Calculated properties

crystal, symmetry, case, theory, remark, total magnetic moment per atom [μB per atom], measured
AgCd2AlO4, "I-42m, No. 121", -, DFT (r2SCAN), -, 0.00, -
Cd2ZnGaSi2As5Se, P1, -, HSEsol, -, 0.00, -
PtTe, "P-3m1, No. 164", -, r2SCAN+D4, -, 0.00, -
Na3PuI6, "C2, No. 5", -, r2SCAN+U, -, 0.50, -
CsAl(SeO4)2, "P-3, No. 147", -, DFT (r2SCAN), -, 0.00, -
LiNpRh2, "P4/mmm, No. 123", -, DFT (r2SCAN), -, 0.00, -
Ti3PtZn2, "P4mm, No. 99", -, DFT (r2SCAN), -, 0.00, -
Na3MnCr2Se6, "C2/m, No. 12", -, DFT (r2SCAN), -, 0.83, -
ErTlS2, "R-3m, No. 166", -, PBEsol+SOC, -, 0.68, -
CrF3·3H2O, "R3m, No. 160", -, r2SCAN+U+rVV10, -, 0.23, -
BiNbO4, P21, -, DFT (r2SCAN), -, 0.00, -
Ra2Mn2OSe2F2, "I4/mmm, No. 139", -, DFT (r2SCAN), -, 0.00, -
K3PaZr2Te6, "C2/m, No. 12", -, r2SCAN+rVV10, -, 0.00, -
La4CoZn, F-43m, -, DFT (r2SCAN), -, 0.00, -
Sc6Ni2Ag, Immm, -, DFT (r2SCAN), -, 0.00, -
Dy4UC4, "C2/m, No. 12", -, DFT (r2SCAN), 4f moments left out; the magnetic order is undecided, 0.06, -
Fe3Ge, "Pmmn, No. 59", -, DFT (r2SCAN), -, 1.96, "Fe3Ge (Ni3Sn type, P63/mmc): saturation moment per atom 1.43 μB"
Sr4LaZn5, "P4/mmm, No. 123", -, DFT (r2SCAN), -, 0.03, -
CrFe, "Cmme, No. 67", -, DFT (r2SCAN), -, 0.00, "Fe0.5Cr0.5 (alloy, Im-3m): saturation moment per atom 0.93 μB (saturation magnetisation at 0 K)"
Ca2MnGeSi2, "Fddd, No. 70", -, DFT (PBE), -, 0.58, -
Fr2MnI2Cl4, "I4/mmm, No. 139", +0.5% biaxial strain in the (001) plane, r2SCAN+rVV10, -, 0.33, -
YCoC, "P4_2/mmc, No. 131", -, rev-vdW-DF2, -, 0.10, -
PmScSiO5, "P-1, No. 2", -, r2SCAN+rVV10, 4f moments left out, 0.00, -
Ti3Fe3CN5, "P3m1, No. 156", -, DFT (PBEsol), -, 0.22, -
CaPbS2, Fd-3m, -, r2SCAN+rVV10, -, 0.00, -
NbCu4, "I-4, No. 82", -, DFT (r2SCAN), -, 0.00, -
Sr2Nb2O7, Cmcm, -, DFT (r2SCAN), -, 0.00, -
Na2ZnFeF6, "C2/m, No. 12", 1 + 1 superlattice, B3PW91, -, 0.40, -
BaCo2Cl6, "C2/c, No. 15", -, r2SCAN+U+rVV10, -, 0.00, -
Ti4V9, R-3m, -, DFT (r2SCAN), -, 0.00, -
Zr12Al8N3, "R32, No. 155", -, DFT (r2SCAN), the magnetic order is undecided, 0.07, -
PbTiO4, "P4/n, No. 85", -, r2SCAN+rVV10, -, 0.00, -